MgBeO2 in Pna2_1, #33
functional: r2SCAN
average electron effective mass: 0.44 m_0

NdIr2 in Fd-3m
functional: r2SCAN+D4
cell volume per atom: 18.5 Å3/atom
lab value: volume 18.33 Å³/atom (diffraction)

Na4BiInO6 in C2, #5
functional: r2SCAN
In 5p electron count per atom (filled states): 0.7
In 5p-band center vs. VBM (occupied states): -2.30 eV
O 2p electron count per atom (filled states): 5.1
O 2p-band center vs. VBM (occupied states): -1.27 eV

Pt5PdSe12 in C2/m, #12, As-on-Se substitution (AsSe) (site 4 of 4), 1 in 24
functional: r2SCAN+D3(BJ)
a: 6.435 angstrom
cell length b: 11.15 angstrom
c-axis lattice parameter: 10.93 angstrom
mean distance between the dopant and its 3 nearest neighbours: 2.473 angstrom
volume change per atom: -1.579 %

Nb5VSb2 in P-4m2, #115
functional: r2SCAN
lightness (L*): 81
CIE 1976 a* coordinate: 0.00
CIELAB yellow-blue coordinate b*: 2
CIELAB chroma: 2

Ga2Al2In3P7 in Imm2, #44
functional: SevenNet-0 (machine-learned potential)
lowest Γ-point phonon frequency excluding acoustic modes (imaginary reported as negative): 51.34 1/cm

YCuOS in P4/nmm, #129, at 5 GPa
functional: PBEsol
lowest Γ-point phonon frequency excluding acoustic modes (imaginary reported as negative): 74.58 1/cm
ε∞ (isotropic average): 7.502
orientationally averaged refractive index in the long-wavelength limit: 2.739
optical anisotropy Δn (ne − no): -0.230

LiSmGe in P-62m, #189, (11-21) surface, outermost layer 2 Ge, subsurface 2 Sm and, on the other side, outermost layer Li, subsurface Ge
functional: r2SCAN
average surface energy: 1.09 J m-2
mean tensile surface stress averaged over in-plane directions: 0.2 N/m

Lu2Ge2O7 in Fd-3m, #227, on the lattice of Lu2Si2O7
functional: PBEsol+D3
calculated E_gap: 4.37 eV

La2Ag2O5 in C2/m, #12, at 8 GPa
functional: HSE12s
density of states within about 0.2 eV of the Fermi energy: 0.191 states/eV per atom

BiSb3Se6 in Cm, #8, Si-on-Sb substitution (SiSb) (site 3 of 3), 1 in 9
functional: PBEsol
net spin magnetisation per cell: 0.948 μB
maximum local spin moment: 0.172 μB

CaNiGe2 in Immm, #71
functional: r2SCAN
EFG Vzz (Ni): -4.34 ×10²¹ V/m²
EFG asymmetry (Ni): 0.07
Ni NQCC (absolute value): 17.0 MHz
highest Ni NQR frequency: 8.51 MHz

D03 Fe3Ge, Cr-on-Ge substitution (CrGe), 1 in 8
functional: r2SCAN
remark: doubtful
a: 5.753 angstrom
mean distance between the dopant and its 8 nearest neighbours: 2.466 angstrom
volume change per atom: 0.042 %

Pd2NiAl in Fmmm, #69
functional: r2SCAN
ΔEf: -0.54 eV per atom

CaNbF6 in C2/m, #12
functional: r2SCAN
mass-specific isochoric heat capacity at 298 K: 0.701 J g⁻¹ K⁻¹

Zr2PtGe2 in P4/mbm, #127
functional: r2SCAN
DOS at EF with SOC: 0.56 per eV per atom

Li4NiCuGa2 in P-4m2
functional: r2SCAN
calculated E_gap: 0.00 eV

Mg2AsCl in I-42d, #122
functional: HSE06+D3
ΔEf: -1.01 eV per atom

V2Ir9Zn in P4/mmm
functional: r2SCAN
remark: metallic, and in good metals electrons carry most of the heat
Pugh's ratio B/G: 1.89
longitudinal acoustic velocity: 5.40 km/s
S-wave velocity VS: 3.01 km/s
average elastic wave velocity vm: 3.35 km/s
θ_Debye: 415 K
minimum lattice thermal conductivity κ_min: 1.1 W/m-K

Ge(SO3)2 in P21/c, Cl on O's site, site 4e at 0.3 0.72 0.59
functional: r2SCAN with HSE06 band edges
PL FWHM (300 K, hole capture, initial charge 0): 0.73 eV

Cu3PSe3S in Cm, #8, (010) surface, outermost layer half a layer of CuSe, subsurface CuPSeS, from the bulk band edges
functional: HSE06
surface ionisation energy: 5.87 eV

La10Sn3Bi3 in P-62m
functional: r2SCAN
La-5d N(EF) per eV per La atom: 0.76
La-4f N(EF) per eV per La atom: 0.064
Sn-5s N(EF) per eV per Sn atom: 0.007
Sn-5p N(EF) per eV per Sn atom: 0.11
Bi-6s N(EF) per eV per Bi atom: 0.008
Bi-6p N(EF) per eV per Bi atom: 0.076

CoPtSi4 in P4/mmm, #123
functional: r2SCAN
EFG Vzz (Co): -2.59 ×10²¹ V/m²
EFG asymmetry (Co): 0.00
Co NQCC (absolute value): 26.3 MHz
highest Co NQR frequency: 5.64 MHz
EFG Vzz (Si): 1.85 ×10²¹ V/m²
EFG asymmetry (Si): 0.94

YInGaN3, (100) film, about 11 Å thick (on the ordered crystal's own axes), with As for the outermost N
functional: mBEEF
density of states within about 0.2 eV of the Fermi energy: 0.086 states/eV per atom

SrAg2Ga in R-3m, #166, -1.6% uniaxial strain along [1-100]
functional: PBEsol
cell volume per atom: 23.5 Å3/atom

In(SeO3)F in P2_1/m, #11
functional: r2SCAN
remark: has imaginary modes
wavenumber of the most imaginary phonon mode: -47 1/cm
high-frequency edge of the phonon DOS: 879 1/cm
frequency of the uppermost LO branch as q → 0: 879 1/cm

Nd4N2Se3 in C2/c, #15, at 300 K
functional: r2SCAN
single-grain lattice thermal conductivity κl (a axis, 100 nm grain): 1.4 W/m-K
lattice contribution to the thermal conductivity along b within one grain of size 100 nm: 1.5 W/m-K
lattice thermal conductivity along the c axis within a single 100 nm grain: 1.7 W/m-K

BaSn4 in Cmcm, #63
functional: r2SCAN
Re(ε) at 633 nm: -18
ε″(633 nm): 19

Ba2Te2SeS3 in Fmm2, #42
functional: LDA
remark: doubtful: it includes the strain energy of another functional's geometry
ΔEf: -1.14 eV per atom

KNaPrNbO5 in P4/nmm, #129
functional: r2SCAN
mean Bader basin volume V_Bader of K: 20.2 Å^3
mean Bader basin volume V_Bader of Na: 8.2 Å^3
mean Bader basin volume V_Bader of Pr: 16.8 Å^3
mean Bader basin volume V_Bader of Nb: 10.3 Å^3
mean Bader basin volume V_Bader of O: 16.4 Å^3

LiAgMnCl4 in Imma
functional: r2SCAN+U shifted to the HSE06 gap
direct optical absorption onset E_onset at 1 μm⁻¹: 4.73 eV
calculated optical absorption onset relative to Eg: 0.35 eV
direct optical absorption onset E_onset at 10 μm⁻¹: 5.53 eV
α_direct at λ = 589 nm: 0.00 per μm
ideal solar cell efficiency η (thickness L = 0.5 μm, direct absorption): 0.0 %

Ba12Pt5Ag in C2/m, #12
functional: r2SCAN+rVV10
remark: metallic, and in good metals electrons carry most of the heat
Pugh's ratio B/G: 2.40
longitudinal acoustic velocity: 2.06 km/s
S-wave velocity VS: 1.06 km/s
average elastic wave velocity vm: 1.19 km/s
θ_Debye: 99 K
minimum lattice thermal conductivity κ_min: 0.18 W/m-K